When rhombohedral Ag<sub>3</sub>O in No. 148 is calculated with DFT-r2SCAN, the average volume per atom is 15 Å^3/atom. Experiment gives Ag3O (P-31m) a volume of 15.16 Å³/atom (diffraction).
We ran DFT-r2SCAN on trigonal NbTi<sub>3</sub>Ge<sub>2</sub>C<sub>2</sub> in No. 156 and found that its nearest-neighbour Ti–C distance is 2.12 angstrom, its nearest-neighbour Nb–C distance is 2.20 angstrom and its nearest-neighbour Ti–Ge distance is 2.72 angstrom.
We ran r2SCAN shifted to the HSE06 gap with spin–orbit coupling on rhombohedral BaPb<sub>2</sub>C<sub>2</sub>O<sub>6</sub>F<sub>2</sub> in No. 166 and found that its index of refraction at 589 nm for light polarized perpendicular to the c-axis is 2.05 and its refractive index along the c axis at 589 nm is 1.83.
We ran HSEsol on tetragonal Au<sub>8</sub>TaZr in No. 83 and found that its DOS near E<sub>F</sub> (about ±0.2 eV) is 0.434 states/eV per atom.
When F on O's site in RbHSO4 in Pc (site 2a at 0.84 0.49 0.94, in the growth that favours it most) is calculated with r2SCAN with HSE06 band edges, the formation energy (charge +1, Fermi level at VBM) is -1.80 eV, the formation energy (charge 0, Fermi level at VBM) is 1.30 eV and the formation energy (charge -1, Fermi level at VBM) is 5.24 eV.
When MgCdS2 in R3m (+1% uniaxial strain along [0001], other dimensions held) is calculated with WC, the strain-induced change in total energy is 0.680 meV atom⁻¹ and the σ (uniaxial, tension positive) is 0.895 GPa.
We ran DFT-r2SCAN on monoclinic Au<sub>3</sub>CuMg in No. 15 and found that its electronic density of states at the Fermi level N(E<sub>F</sub>) is 0.27 per eV per atom.
When kotoite-type Mn<sub>3</sub>B<sub>2</sub>O<sub>6</sub> is calculated with r2SCAN+U, the ratio of bulk to shear moduli (K/G) is 2.48, the longitudinal wave velocity is 7.08 km s⁻¹, the v<sub>t</sub> is 3.63 km s⁻¹, the mean sound velocity v<sub>m</sub> is 4.06 km s⁻¹, the Debye temperature is 553 K and the κ<sub>min</sub> is 1.7 W m⁻¹ K⁻¹.
We ran DFT-r2SCAN on amorphous Co65Fe15B13Ta7 (remark: a learned potential made the glass; this method failed its lab check) and found that its vibrational contribution to the thermal conductivity at room temperature is 0.79 W m⁻¹ K⁻¹.
When triclinic C<sub>7</sub>H<sub>13</sub>Br<sub>3</sub>OTe in No. 2 is calculated with r2SCAN+rVV10, the formation enthalpy is -0.2 eV/atom.
When Sc4CoPt2 in R-3m is calculated with DFT-r2SCAN, the nearest-neighbour Sc–Pt distance is 2.76 angstrom and the nearest-neighbour Sc–Co distance is 2.78 angstrom.
When a WSi<sub>2</sub>N<sub>4</sub>/platinum diselenide heterobilayer is calculated with r2SCAN+rVV10 with HSE06 band edges, the CBO (WSi<sub>2</sub>N<sub>4</sub> − PtSe<sub>2</sub>) is 1.12 eV.
We ran DFT-r2SCAN on amorphous lutetium titanate on top of gallium nitride (remark: a learned potential made the glass) and found that its density ρ of the insulating film is 6.526 g/cm³ and its optical permittivity of the dielectric is 4.259.
We ran DFT-r2SCAN on monoclinic SnRh<sub>4</sub>Zr<sub>3</sub> in No. 6 and found that its imaginary dielectric function ε<sub>2</sub> (interband only) at 3 eV is 18 and its imaginary dielectric function ε<sub>2</sub> (interband only) at 5 eV is 13.
We ran DFT-r2SCAN on the (11-20) surface of NaAlPH in P3m1 and found that its surface energy σ is 0.8 J/m^2.
We ran HISS on cubic CuRhMo<sub>6</sub> in No. 200 and found that its theoretical band gap is 0.0 eV.